Computed values

Task: estimate the r2SCAN+rVV10 result for PbPu₂Te₆Tl₃ (C2/m, no. 12).
Answer: energy of formation -0.8 eV/atom

Q: What does r²SCAN give for the (010) surface of LaTa3O9 (Pnma) (ending in half a plane of LaO3 over 2 O, from the bulk band edges)?
A: The surface electron affinity is 3.3 eV.

Task: estimate the PBEsol+U result for CaLa₃O₁₂Ti₄ (Pm, no. 6).
Answer: strongest infrared line 342 cm-1, strongest infrared line's intensity 1860 km/mol, total infrared intensity 23587 km/mol and highest polar longitudinal frequency 698 cm-1

Q: What does r²SCAN give for C₆CoN₆Y (P6₃/mmc, no. 194)?
A: The energy above hull is 235 meV/atom, the cohesive energy is 6.08 eV/atom and the density is 1.63 g/cm³.

Task: estimate the AFQMC on cohesion (against r2SCAN) result for Li2MgGeTe4 (I-4).
Answer: correction by AFQMC to the cohesive energy 0.09 eV per atom

Q: What does r²SCAN give for FeGeMn (Pmmn, no. 59)?
A: The log moment slope with log volume is 0.58 and the hydrostatic bulk modulus is 111 GPa.

Task: estimate the r2SCAN+rVV10 result for C₄GePb₅ (I4̄, no. 82).
Answer: density of states within about 0.2 eV of the Fermi level 0.028 states/eV per atom

Q: What does r²SCAN give for GeSc₂Te (R3̄m, no. 166)?
A: The states at Fermi level with spin-orbit coupling is 0.13 per eV per atom.

Task: estimate the HSE06 result for Hᵢ in B₂F₂O₃Sn (P31m, no. 157) (remark: further charges may be stable).
Answer: transition level above valence band (+1/-1) 3.42 eV and transition level below conduction band (+1/-1) 2.39 eV

Q: What does r2SCAN+rVV10 give for C₂₀H₂₂N₂O₁₀S₂Zn (C2/m, no. 12)?
A: The energy above hull is 187 meV/atom, the cohesive energy is 4.85 eV/atom and the density is 1.76 g/cm³.

Task: estimate the r²SCAN result for BaCoGe₂ (Cmcm, no. 63) (remark: metallic, and in good metals electrons carry most of the heat).
Answer: bulk over shear modulus 1.67, longitudinal sound speed 4.04 km/s, transverse sound speed 2.33 km/s, mean sound speed 2.58 km/s, Debye temperature 273 K and minimum lattice thermal conductivity 0.61 W/(m K)

Task: estimate the r2SCAN+U result for MnO₇Ra₂Si₂ (P4̄2₁m, no. 113).
Answer: mean spins with what they induce (Mn) 5 μB

Q: What does r2SCAN+rVV10 give for amorphous Hf58Lu42 oxynitride with 50% N (remark: a learned potential made the glass)?
A: The density is 9.747 g/cm³, the Young's modulus is 144 GPa, the mean coordination of the cations is 5.59, the mean bond length is 2.181 Å and the formation energy is -2.71 eV/atom.

Task: estimate the r²SCAN result for the AuBiCeO₆Sr (210) surface (P2/m, no. 10).
Answer: surface energy 0.6 J/m2

Q: What does HSE06 give for BSi2As (I-42d) (+1.5% biaxial strain in the (001) plane)?
A: The lowest optical phonon at the zone centre (negative if imaginary) is 158.0 cm⁻¹.

Task: estimate the GGA-PBEsol result for BInSb₂ (Pmm2, no. 25).
Answer: density of states within about 0.2 eV of the Fermi level 0.418 states/eV per atom

Task: estimate the r²SCAN result for HfPd (Cmcm).
Answer: reflectance (450 nm) 45 %, reflectance (550 nm) 53 %, reflectance (633 nm) 54 % and reflectance (650 nm) 55 %

Task: estimate the r²SCAN result for Sr2Ag4Ga3Al (P-4m2).
Answer: interband ε2 (3 eV) 4.1 and interband ε2 (5 eV) 4.5

Task: estimate the r2SCAN with HSE06 band edges result for Mg_In in CaF₅In (C2/c, no. 15) (remark: further charges may be stable).
Answer: zero phonon line (electron capture at charge 0) 3.97 eV, relaxation energy (electron capture at charge 0) 2.51 eV, mean phonon energy (electron capture at charge 0) 52 meV, lower bound on the Huang Rhys factor (electron capture at charge 0) 48.6, classical barrier to nonradiative capture (electron capture at charge 0) 0.21 eV and emission peak if radiative (electron capture at charge 0) 1.46 eV

Task: estimate the r²SCAN result for Fe₈ZnZr₃ (R3m, no. 160) (spin polarisation off).
Answer: calculated band gap 0.0 eV

Task: estimate the HSE06 result for AlLiS₂ (I4̄2d, no. 122).
Answer: calculated band gap 4.6 eV

Q: What does rVV10 give for S₃Se₃VZr₂ (P3m1, no. 156)?
A: The density is 4.558 g/cm³, the mean distance to the nearest neighbour is 2.587 Å, the lattice constant a is 3.657 Å, the lattice constant c is 17.82 Å and the mean distance from the Zr site to its 6 nearest neighbours is 2.608 Å.

Q: What does r²SCAN give for Al₇N₈Sc (Cm, no. 8)?
A: The mean Bader charge (Sc) is 1.87 e, the mean Bader charge (Al) is 2.48 e and the mean Bader charge (N) is -2.41 e.

When Al4CaO7 (C2/c) is measured, a = 12.894, b = 8.89, c = 5.449 Å (powder, X-ray diffraction, on the paper's own axes).
Q: What does r²SCAN give for Al₄CaO₇ (C2/c, no. 15)?
A: The lattice constant a is 12.855 Å, the lattice constant b is 8.876 Å, the lattice constant c is 5.449 Å and the cell angle β is 106.51 degrees.

Task: estimate the r²SCAN result for neutral Vac_Gd in Co₂GdSi₂ (I4/mmm, no. 139) (40-atom simulation cell).
Answer: density of states within about 0.4 eV of the Fermi level 0.470 states/eV per atom, spin polarisation near the Fermi level 3.56 %, net spin moment of the cell 8.231 μB and largest spin moment on one atom 6.861 μB

Task: estimate the LDA result for BeZn3S4 (P-43m) (+0.8% uniaxial strain along [001]).
Answer: lowest optical phonon at the zone centre (negative if imaginary) 96.18 cm⁻¹, mean electronic relative permittivity 5.987, long-wavelength refractive index (mean over directions) 2.447 and birefringence (extraordinary less ordinary index) 0.009

Q: What does r²SCAN give for CaRhSn (P6̄2m, no. 189)?
A: The interband ε2 (0.5 eV) is 90, the interband ε2 (0.75 eV) is 44, the interband ε2 (1 eV) is 37, the interband ε2 (1.25 eV) is 27, the interband ε2 (1.5 eV) is 18 and the interband ε2 (2 eV) is 18.

Task: estimate the r2SCAN+rVV10 result for Pb (111)/N-terminated tungsten carbide-structured TaN (0001).
Answer: work of separation 1.61 J/m², work of adhesion (at most twice the metal's surface energy) 0.93 J/m², contact angle 0 degrees and spacing 2.02 Å

Q: What does r2SCAN with HSE06 band edges give for Ta on Zr's site in HfZrO4 (Cmmm) (remark: further charges may be stable)?
A: The zero phonon line (hole capture at charge 0) is 4.43 eV, the relaxation energy (hole capture at charge 0) is 1.08 eV, the mean phonon energy (hole capture at charge 0) is 81 meV, the lower bound on the Huang Rhys factor (hole capture at charge 0) is 13.4 and the emission peak if radiative (hole capture at charge 0) is 3.35 eV.

Q: What does r2SCAN + SOC give for Co₂Hf₃Ir (Cmmm, no. 65)?
A: The orbital moments (spins along c, Co) is 0.070 μB and the orbital moments (spins along b, Co) is 0.069 μB.

Q: What does r²SCAN give for Ni₂Se₄V (C2/m, no. 12)?
A: The volume is 18 Å³/atom.

Task: estimate the r²SCAN result for Heusler Ru2MnSi (Fm-3m).
Answer: reflectance (450 nm) 51 %, reflectance (550 nm) 51 %, reflectance (633 nm) 53 % and reflectance (650 nm) 53 %